## zinc-blende ZnS, Zn vacancy (V_Zn)
hybrid DFT (HSE06) results
remark: the host may rearrange around v_Zn(+1)
charge-state transition level (+/0) referenced to the VBM: 0.16 eV
charge-state transition level (+/0) under the CBM: 3.22 eV

## HgCoCl4 in P-42c, tetragonal
r2SCAN+U+rVV10 results
opposite-spin valence band edge below the VBM: 0.23 eV
absolute difference between majority- and minority-spin CBM energies: 0.11 eV

## Sn3Ge12Pb in P3m1, trigonal
PBEsol+D3(BJ) results
remark: doubtful: it includes the strain energy of another functional's geometry
formation energy from the elements: 0.11 eV/atom

## Sc3HfP4 in Cmmm
DFT (r2SCAN) results
total magnetic moment per atom: 0.00 μB/atom

## chalcopyrite Ga2AsP in I-42d, tetragonal, 300 K
DFT (r2SCAN) results
κ_L: 41 W/m·K
monoisotopic lattice thermal conductivity: 42 W/m·K
lattice thermal conductivity at a grain size of 100 nm: 12 W/m·K
lattice thermal diffusivity: 24 mm²/s
C_V/V: 1.74 MJ/(m³ K)
heat-capacity-weighted anharmonic phonon linewidth as a percentage of frequency: 0.52
lab value: GaP0.5As0.5 (alloy, F-43m): thermal conductivity 0.14 W/(cm K) (polycrystal, 273 K, Te-, Se- or Si-doped, n = 2-4e18 cm-3)

## MnP-type IrSi in Pnma, orthorhombic
DFT (r2SCAN) results
ρ: 12.95 g cm⁻³
decomposition energy (negative if stable): -28 meV per atom
cohesion energy: 6.61 eV/atom
DOS(E_F): 0.35 per eV per atom
lab value: density 13.065 g/cm³ (X-ray)

## Hf8RhCu3 in P4/mmm, tetragonal
DFT (r2SCAN) results
EFG V_zz (Rh): -1.44 ×10²¹ V/m²
η of the EFG at Rh: 0.00

## YMg4Ga2 in Cmmm, orthorhombic
DFT (r2SCAN) results
shear elastic modulus: 33.1 GPa
Young's modulus E: 82.6 GPa
Poisson coefficient: 0.25
ρ: 3.58 g cm⁻³
bulk modulus B: 54.4 GPa
universal anisotropic index: 0.42

## TiZn on amorphous Al2O3
DFT (r2SCAN) results
remark: a learned potential made the glass
workfunction of the detached gate metal: 3.741 eV
unrelaxed work of separation: 1.751 J m-2

## rock-salt BaO in Fm-3m
DFT (r2SCAN) results
maximum phonon frequency: 404 1/cm
highest long-wavelength LO phonon frequency ω_LO: 404 1/cm
average phonon wavenumber: 159 1/cm
Θ_D from the first moment of the phonon DOS: 304 K
largest phonon band gap: 0 1/cm
zero-point energy: 29.5 meV per atom
lab value: zone-centre LO phonon 425 cm⁻¹ (cubic), Debye temperature 297 K (rock salt, 296 K, from elastic constants, Hill average of single-crystal constants)

## Y3ZrIn4 in P4/mmm
DFT (r2SCAN) results
formation energy from the elements: -0.52 eV/atom

## BaSc2Sb2O in P4/mmm, tetragonal
PBEsol + SOC results
energy below which phonons contribute half of the electrical resistivity at 77 K: 13 meV

## Sr2SiS4 in P21/m
hybrid DFT (HSE06) results
calculated direct gap E_g^dir: 4.17 eV
lab value: band gap 4.35 eV (monoclinic P21/m, powder, diffuse reflectance)

## K2HOBr in P21/m, monoclinic, (010) slab, t_film = 8.4 Å
HISS results
calculated smallest direct gap: 5.575 eV

## Sc2Hf3Ge4 in Pnma, (001) surface
DFT (r2SCAN) results
surface energy γ: 1.68 J m-2

## Eu2Mo3O10(SeO3)2·H2O in P21/m, monoclinic
DFT (r2SCAN) results
spontaneous magnetization: 0.40 T
spin polarization ratio at the Fermi level: 97 %